Computed values

| Compound | Space group | Case | Method | Remark | Result | measured |
|---|---|---|---|---|---|---|
| ScRhGaAl4 | P4/mmm | - | PET-MAD-S 1.6 (machine-learned potential) | without LO-TO splitting | top zone-centre optical mode 360 1/cm | - |
| AuRhSe2 | R-3m | - | MGGAC | - | m_h* (harmonic average over directions) 0.863 m0 | - |
| Ba3MgSn3 | C2/m | - | r²SCAN | - | mean Bader effective charge Q_B of Ba 1.18 e; mean Bader effective charge Q_B of Mg 1.30 e; mean Bader effective charge Q_B of Sn -1.61 e | - |
| CaSn4Se5 | Immm | - | r2SCAN+rVV10 | - | band gap pressure coefficient -56.4 meV/GPa; calculated V(dE_g/dV) 3.10 eV; calculated direct band gap deformation potential ∂E_g,dir/∂ln V 2.60 eV; bulk modulus B 54.9 GPa | - |
| Ca2MnTaO6 | P-1 | - | r2SCAN+U | has imaginary modes | largest imaginary phonon frequency -111 1/cm; ω_max 840 1/cm | - |
| Sr2Cu3AgAs4 | P-4m2 | - | r²SCAN | - | real part of the relative permittivity at 633 nm 3.4; imaginary part of the relative permittivity at 633 nm 4.2 | - |
| C4H10ClN | Pnma | - | r2SCAN+rVV10 | - | mean Bader effective charge Q_B of C 0.15 e; mean Bader effective charge Q_B of H 0.13 e; mean Bader effective charge Q_B of N -1.14 e; mean Bader effective charge Q_B of Cl -0.75 e | - |
| Ba2BeO3 | Cmce | - | r²SCAN | - | hull distance 52 meV per atom; cohesion energy 5.56 eV/atom; volumetric mass density 5.89 g/cc | - |
| K2Mn(SO4)F3 | Pbcn | - | HSE | - | calculated smallest direct gap 3.68 eV | - |
| film of Ti(10-11) [P63/mmc] on BiOCl(001) [P4/nmm] | - | - | r2SCAN+rVV10 | - | closest atomic contact across the interface 2.44 Å; interface dipole potential step ΔV -2.78 eV | - |
| Tl2TcBr6 | Fm-3m | - | r2SCAN+rVV10 | - | electron band mass 1.50 m0 | - |
| GaAl4N2P3 | I-4m2 | biaxially strained by -3.6% in the (001) plane | r²SCAN | - | length of lattice vector a 3.449 Å; unit-cell edge length c 25.59 Å; volumetric mass density 3.259 g/cc; mean NN distance 2.094 Å; minimum first-shell coordination distance d_min of Ga 2.266 Å; distance from Ga to its farthest first-shell neighbor 2.266 Å | - |
| film of LaGa2(10-12) [P6/mmm] on BaO2(001) [I4/mmm] | - | - | r2SCAN+rVV10 | - | closest atomic contact across the interface 1.92 Å; interface dipole potential step ΔV 0.32 eV | - |
| CdZn4Te4Se | Imm2 | vacant Se site | HSE | further charges may be stable | ε(2+/0) − E_v 0.65 eV; E_c − ε(2+/0) 1.38 eV; ε(0/2-) − E_v 1.79 eV; E_c − ε(0/2-) 0.24 eV | - |
| Ti3NbS8 | R-3m | - | r2SCAN+rVV10 | - | titanium 3d density of states at the Fermi energy per eV per titanium atom 0.68; niobium 4d density of states at the Fermi energy per eV per niobium atom 1.28; sulfur 3p density of states at the Fermi energy per eV per sulfur atom 0.12 | - |
| Na4B2O5 | C2/c | - | r²SCAN | - | ε_inf 2.35; ionic permittivity 3.75; n 1.53; n_max − n_min 0.053; sub-bandgap reflectance 0.044; clamped-ion polarisability 9.12 Å³ per formula unit | - |
| ScTiSbO6 | P-31c | Mg on Sc's site, in the growth that favours it most | r2SCAN with HSE06 band edges | - | formation energy for E_F in the middle of the band gap 0.69 eV | - |
| ZrTa2 | P63/mmc | substitutional W impurity at the Ta site (6-fold site), on 1 of 24 sublattice sites | TM | doubtful: it includes the strain energy of another functional's geometry | ΔE_sub -0.30 eV | - |
| Ca2Pt2InSn3 | Cm | - | r²SCAN | - | mean Ca Bader volume 14.2 Å^3; mean Pt Bader volume 27.1 Å^3; mean In Bader volume 23.6 Å^3; mean Sn Bader volume 25.3 Å^3 | - |
| YSeO3F | P21/c | substitutional S impurity at the Se site, on 1 of 4 sublattice sites | mBEEF | doubtful: it includes the strain energy of another functional's geometry | ΔE_sub -1.14 eV | - |
| TeSe2 | P41212 | - | HSE | - | volumetric mass density 4.994 g/cc; mean NN distance 2.552 Å; length of lattice vector a 6.388 Å; unit-cell edge length c 9.305 Å; mean bond length between the Se site and its 2 nearest neighbours 2.666 Å | - |
| ScAlSe3 | Pnma | temp. 300 K | r2SCAN+rVV10 | - | median speed of the phonons responsible for heat conduction along the hardest heat-flow direction 1.6 km s⁻¹; median lifetime of phonons carrying heat along the worst-conducting direction 80 ps | - |
| PdSnF6 | R-3 | - | r2SCAN shifted to the HSE06 gap | - | real part of the refractive index at 589 nm with the electric field perpendicular to c 1.57; refractive index for 589 nm light polarised parallel to the c-axis 1.59 | - |
| CuBeGaSe3 | Cm | - | r²SCAN | - | mean atomic volume 20.2 Å³ per atom | - |
| Ba4AsN | P2/m | - | r2SCAN+rVV10 | - | hull distance 114 meV per atom; cohesion energy 3.57 eV/atom; volumetric mass density 4.09 g/cc | - |
| Sn(SeO3)2 | P21/c | N on O's site, site 4e at 0.35 0.65 0.58 | r2SCAN with HSE06 band edges | - | E_c − ε(2+/+) 3.66 eV; ε(+/0) − E_v 1.55 eV; E_c − ε(+/0) 3.40 eV; ε(0/-) − E_v 2.23 eV; E_c − ε(0/-) 2.72 eV | - |
| bismuth diselenide | C2/m | - | HSE06 with spin–orbit coupling | - | σ/τ (undoped, best-conducting axis, 600 K) 0.0086 ×10¹⁸ per Ω m s; σ/τ (undoped, best-conducting axis, 900 K) 0.16 ×10¹⁸ per Ω m s; undoped electrical conductivity over relaxation time along the second principal axis at 600 K 0.0052 ×10¹⁸ per Ω m s; undoped electrical conductivity over relaxation time along the second principal axis at 900 K 0.11 ×10¹⁸ per Ω m s; undoped conductivity-to-relaxation-time ratio in the third most conductive principal direction at 600 K 0.0011 ×10¹⁸ per Ω m s; undoped conductivity-to-relaxation-time ratio in the third most conductive principal direction at 900 K 0.022 ×10¹⁸ per Ω m s | - |
| Sc2AsTe | R-3m | - | MACE-MPA-0 (machine-learned potential) | - | mean atomic volume 23.0 Å³ per atom | - |
| monoclinic gallium(III) oxide | - | native O interstitial | HSE | - | metastable ε(0/-) − E_v 3.55 eV; metastable E_c − ε(0/-) 0.64 eV; metastable ε(-/2-) − E_v 3.04 eV; metastable E_c − ε(-/2-) 1.15 eV | - |
| (100)-oriented SrAg2Te2 surface | I4/mmm | t_film = 8.4 Å | r²SCAN | - | mean NN distance 2.851 Å; separation of the film's two opposite outermost atomic planes 7.419 Å; smallest interatomic separation 2.729 Å | - |
| Ac2NiCoO6 | R-3 | - | r²SCAN | - | Curie temperature 276 K; T_MF 534 K; Weiss temperature θ_W 493 K; width of the magnon spectrum 496 meV | - |
| β-gallium(III) selenide | Cc | biaxially strained by +1.6% in the (001) plane | r²SCAN | - | lowest optical phonon frequency at Γ (imaginary shown as negative) 55.23 1/cm; average high-frequency dielectric constant 6.822; orientationally averaged refractive index in the long-wavelength limit 2.612 | unstrained Ga2Se3 (F-43m): refractive index = 2.7 (Wemple-DiDomenico fit to the index from reflectance below the gap); unstrained Ga2Se3 (phase not stated): electronic permittivity = 8.9 |